Computed values

1. ZrO₂ in Pnma, #62: r2SCAN V/N 14.4 Å³ per atom; vs experimental value: ZrO2 (P21/c): volume 11.88 Å³/atom (diffraction)
2. CdAs₂ in I4₁22, #98, -4.5% biaxial strain in the (110) plane: LDA V/N 22.7 Å³ per atom
3. RhAu₂FeO₄ in P2/m, #10: r2SCAN+U V/N 12.6 Å³ per atom
4. ordered Ba₀.₅Sr₀.₅AgSb in P-3m1, #164: r2SCAN+rVV10 V/N 29.5 Å³ per atom
5. FeO in Fm-3m: r2SCAN V/N 9.6 Å³ per atom; vs experimental value: volume 10.12 Å³/atom (298 K, diffraction)
6. BiAu₂Rb₄Sb in Amm2, #38: r2SCAN+rVV10 V/N 37.4 Å³ per atom
7. Sc₅Ge₄ in Cmce, #64: r2SCAN V/N 20.0 Å³ per atom
8. wurtzite MnSe: r2SCAN V/N 25.0 Å³ per atom; vs experimental value: volume 24.70 Å³/atom (diffraction)
9. NbV2 in Fd-3m: mBEEF V/N 14.9 Å³ per atom
10. PtPdBa₂Ge₆ in Amm2, #38: r2SCAN V/N 21.8 Å³ per atom
11. AlN in Fm-3m, #225: r2SCAN V/N 8.2 Å³ per atom; vs experimental value: AlN (P63mc): volume 10.43 Å³/atom (diffraction)
12. TaNbAu6Zn4 in P4/mmm, 1 + 1 superlattice: PBEsol V/N 15.9 Å³ per atom